Computed values

LiMn2O4 [C2/m] by DFT-HSE06 -> calculated electronic band gap 2.10 eV [measured: LiMn2O4 (Fd-3m): band gap = 1.2 eV]
double perovskite La2MgZrO6 by r2SCAN+U -> shear modulus 77 GPa, elastic modulus 197 GPa
6H-perovskite Ba3SmRu2O9 by r2SCAN and PBEsol+U (remark: has imaginary modes) -> highest polar LO phonon frequency 712 1/cm
Cu3NbSe2S2 [Cmm2] by DFT-r2SCAN -> mean Bader basin volume V_Bader of Cu 14.6 Å3, mean Bader basin volume V_Bader of Nb 13.3 Å3, mean Bader basin volume V_Bader of Se 30.8 Å3, mean Bader basin volume V_Bader of S 27.2 Å3
MgCd2HgSe4 [I-42m] by DFT-PBEsol -> harmonic average of the effective mass of holes over crystal directions 0.181 mₑ, shear modulus (VRH average) 14.90 GPa, Young's modulus (Voigt–Reuss–Hill average) 40.70 GPa, elastic stiffness coefficient c11 61.21 GPa, elastic stiffness coefficient c12 44.52 GPa
CsLuP2Se7 [C2] by r2SCAN+rVV10 -> d_NN(P–Se) 2.18 Å, d_NN(Lu–Se) 2.79 Å, d_NN(Cs–Se) 3.65 Å
SnGePb [P3m1] by PET-OMat-S (machine-learned potential) -> softest optical mode frequency at q = 0 (negative if unstable) 13.19 1/cm
NbO2Br [Pnma] by r2SCAN+rVV10 -> formation energy relative to the convex hull 0.0 meV/atom, cohesion energy 5.86 eV/atom, mass per unit volume 4.91 g/cm3
Rb2ScGaBr6 [R-3] by WC (remark: doubtful) -> harmonic average of the effective mass of holes over crystal directions 0.790 mₑ
CsHoMgCl6 [P312] by r2SCAN+rVV10 -> electron effective mass in the ab plane 2.1 mₑ, electron effective mass along the c axis 10 mₑ
Cr4Mn2Zn3C3 [C2/c] by DFT-r2SCAN -> resistivity–mean free path product along the worst axis 80.1 ×10⁻¹⁶ Ω m², spin polarization of the current -20 %
CsAg2Cl3 [Immm] by DFT-r2SCAN -> enthalpy of formation -1.20 eV/atom
Ba2Ru3O9(OH) [P212121] by DFT-HSE06 -> calculated electronic band gap 1.68 eV
chalconatronite (Na2Cu(CO3)2·3H2O) by r2SCAN+rVV10 -> elastic constant C46 -1.5 GPa
Ta3Ti2CN4 [P-6m2] by DFT-PBEsol -> cell volume per atom 10.4 Å³/atom
C9H12N2O4 [P21] by DFT-HSE06 -> calculated electronic band gap 3.80 eV
BaSn2Te3 [P-3m1] by r2SCAN+rVV10 -> energy offset between the first and second valence bands 0.98 eV
russellite Bi2WO6, neutral W monovacancy, μ_W at the W-rich limit by DFT-r2SCAN -> formation energy E_f 13.20 eV
Y2InGa [P4/mmm] by DFT-HSE06 (remark: doubtful: it relaxed to a cell whose proportions differ from the given one's by over 8%) -> cell volume per atom 24.6 Å³/atom
AgCd2AlSe4 [I-42m] by r2SCAN+rVV10, without spin-orbit coupling, over all directions -> average electron effective mass 0.14 mₑ
Mg2Cd2Te3Se [C2], In replacing Cd, Δμ at the growth limit of lowest defect ΔH_f by r2SCAN+rVV10 with HSE06 band edges (remark: further charges may be stable) -> defect formation energy at the valence band maximum (q = +1) -1.08 eV, defect formation energy at the valence band maximum (q = -1) 3.07 eV
ZrTiN2 [P4/mmm] by DFT-r2SCAN -> zirconium 4d occupation number per atom 2.4, mean energy of the filled zirconium 4d states measured from the Fermi level -4.70 eV, titanium 3d occupation number per atom 2.5, mean energy of the filled titanium 3d states measured from the Fermi level -3.41 eV, nitrogen 2p occupation number per atom 4.2, mean energy of the filled nitrogen 2p states measured from the Fermi level -5.28 eV
BaGeO2 [Cmcm] by DFT-r2SCAN -> enthalpy of formation -2.28 eV/atom
Sc4HfTiO10 [Cm], neutral Sc monovacancy (site 3 of 4), 48-atom simulation cell, with respect to the elemental phases by MACE-MPA-0 (machine-learned potential) -> formation energy E_f 12.10 eV